First-principles data

Task: estimate the DFT-r2SCAN result for Bi8NiIn3Nb4O28 [P1] (remark: the magnetic order is undecided).
Answer: site magnetic moment (max.) 1.97 μ_B, magnetization 0.06 T and magnetic energy difference ΔE = E_other − EFM (lowest-energy other order) 0.0 meV per magnetic atom

Q: What does r2SCAN+D3(BJ) give for Bi2Sb3GaTe9 [Cm]?
A: The calculated energy gap is 0.00 eV.

Q: What does DFT-r2SCAN give for ZnGaBi [F-43m]?
A: The L* is 92, the CIELAB a* is -1, the CIE 1976 b* coordinate is 1 and the CIELAB chroma C* is 1.

Task: estimate the DFT-r2SCAN result for KNpVO6 [C2].
Answer: formation energy -2.74 eV/atom

Task: estimate the r2SCAN shifted to the HSE06 gap result for ZnTiN2 [P3m1].
Answer: calculated blueshift of the absorption onset from the bandgap 0.34 eV, lowest photon energy with direct absorption coefficient α_dir ≥ 10 μm⁻¹ 2.65 eV, α at 589 nm (direct transitions only) 0.00 per μm and ideal solar cell efficiency for a 0.5 μm thick absorber with direct absorption only 10.7 %

Q: What does r2SCAN+rVV10 give for Ba2InBi4 [I4/mmm]?
A: The g(EF) is 0.41 per eV per atom.

Task: estimate the DFT-r2SCAN result for Ga5AlP2Sb4 [C2].
Answer: formation energy -0.31 eV/atom

Task: estimate the r2SCAN with HSE06 band edges result for a fluorine-for-selenium substitution in Ag2PSe3 [P2_12_12_1] (4a site (0.24, 0.2, 0.79), most favorable growth conditions for the defect).
Answer: energy of defect formation with the Fermi level at the gap centre 1.27 eV

Q: What does DFT-r2SCAN give for SrMn2S4 [Fdd2] (temperature: 300 K)?
A: The lattice thermal conductivity κL is 2.4 W/mK, the lattice thermal conductivity without isotope scattering is 2.4 W/mK, the lattice thermal conductivity at a grain size of 100 nm is 1.7 W/mK, the phononic thermal diffusivity is 1.4 mm²/s, the CV/V is 1.72 MJ/(m³ K) and the Cv-weighted anharmonic phonon linewidth as % of frequency is 2.0.

Task: estimate the DFT-r2SCAN result for SmPtSn [Pnma].
Answer: reflectivity at 450 nm 41 %, reflectivity at 550 nm 41 %, reflectivity at 633 nm 49 % and reflectivity at 650 nm 50 %

Q: What does DFT-r2SCAN give for Cd4SSe2Te [P4mm] (remark: without LO-TO splitting)?
A: The highest Γ-point phonon frequency is 243 cm⁻¹.

Task: estimate the DFT-r2SCAN result for LaOs2Al2B [P4/mmm].
Answer: electronic density of states N(EF) with SO coupling 0.32 per eV per atom and cohesive energy including spin-orbit coupling 6.04 eV/atom

Task: estimate the r2SCAN shifted to the HSE06 gap result for Na3CeY2S6 [C2/m].
Answer: long-wavelength index of refraction 2.05, high-frequency dielectric constant 4.20, refractive index at a wavelength of 589 nm 2.11, Δn(λ → ∞) 0.094, birefringence at 589 nm 0.108 and Abbe number 25

Task: estimate the DFT-r2SCAN result for NaInP2O7 [P21/c].
Answer: volume 12.7 Å³ per atom
As measured, it has a volume of 12.70 Å³/atom (293 K, diffraction).

Task: estimate the HSE06 + spin-orbit coupling result for holes in Ba3Mg2Cu2Sb4 [P-3m1].
Answer: (PF/τ)_max (300 K) 2.5 ×10¹⁰ W/(m K² s), (PF/τ)_max (600 K) 7.4 ×10¹⁰ W/(m K² s) and (PF/τ)_max (900 K) 14 ×10¹⁰ W/(m K² s)

Task: estimate the DFT-r2SCAN result for Sr2AuP [Fm-3m].
Answer: reciprocal of the direction-averaged inverse hole effective mass 0.188 mₑ

Task: estimate the DD-RSH-CAM result for a hydrogen vacancy defect in C13H20N2O [P-1] (2i position, fractional coordinates 0.09, 0.23, 0.51).
Answer: (+/0) level relative to the valence band maximum 1.73 eV, (+/0) level's depth below the conduction band minimum 5.51 eV, (0/−) level relative to the valence band maximum 5.16 eV and (0/−) level's depth below the conduction band minimum 2.07 eV

Task: estimate the r2SCAN+rVV10 result for K4(CO3)2·3H2O [C2/c].
Answer: electric field gradient Vzz at C 3.05 ×10²¹ V/m² and EFG asymmetry parameter η at the C site 0.16

Q: What does DFT-HSE06 give for Cd3MnS3Se [P4/mmm] (remark: not the ground state; doubtful)?
A: The calculated energy gap is 0.30 eV.

Task: estimate the r2SCAN with HSE06 band edges result for a fluorine-for-sulfur substitution in Zn2SeS [P3m1] (growth conditions giving the lowest defect formation energy).
Answer: defect formation energy of the +1 charge state for EF at the valence band edge -0.19 eV and defect formation energy of the -1 charge state for EF at the valence band edge 3.78 eV

Task: estimate the DFT-r2SCAN result for Ti2CN [P4/mmm].
Answer: square root of the per-axis mean-square displacement (MSD) of Ti at 0 K 0.037 Å, square root of the per-axis mean-square displacement (MSD) of C at 0 K 0.049 Å and square root of the per-axis mean-square displacement (MSD) of N at 0 K 0.049 Å

Q: What does DFT-r2SCAN give for ZnScN [I4/mmm]?
A: The volume is 13.7 Å³ per atom.

Task: estimate the DFT-r2SCAN result for InAm2SbO7 [Imma].
Answer: formation energy -2.50 eV/atom

Q: What does DFT-HSE06 give for LaCeVN4 [Cmcm]?
A: The calculated energy gap is 0.00 eV.

Q: What does r2SCAN+rVV10 give for C2H5N2Cl [Cmc2_1]?
A: The volume is 10.4 Å³ per atom.

Task: estimate the DFT-r2SCAN result for Hf6BeBi2 [P-62m].
Answer: volume 21.2 Å³ per atom

Q: What does DFT-r2SCAN give for ThOsH6 [R-3m] (at p = 2 GPa)?
A: The volume is 8.5 Å³ per atom.

Task: estimate the DFT-r2SCAN result for NbPd3Pt4 [I4/mmm].
Answer: shortest Nb–Pt distance 2.75 Å, shortest Pd–Pt distance 2.75 Å and shortest Pd–Pd distance 2.79 Å

Task: estimate the DFT-r2SCAN result for CaCuAu4Ga2 [R-3m].
Answer: L* 87, CIELAB a* 3, CIE 1976 b* coordinate 9 and CIELAB chroma C* 10

Q: What does HSE06 + spin-orbit coupling give for the MgSTe (37.5% Te)/MgSe heterojunction, strained to InP (001)?
A: The conduction band offset ΔEc (positive if lower in MgS0.625Te0.375) is -0.188 eV, the valence band offset ΔEv (positive if lower in MgSe) is 0.980 eV, the calculated Eg(MgS0.625Te0.375) is 2.732 eV and the calculated Eg(MgSe) is 3.524 eV.

Q: What does r2SCAN+rVV10 give for Ga3AsSe3 [Cm] (temperature: 600 K)?
A: The phonon thermal conductivity along the a axis is 2.9 W/mK, the κL,b is 5.2 W/mK and the phonon thermal conductivity parallel to c is 2.7 W/mK.

Task: estimate the r2SCAN+rVV10 result for Ba3Sn4Bi [I4/mcm].
Answer: G-modulus 19 GPa and Young's modulus E 47 GPa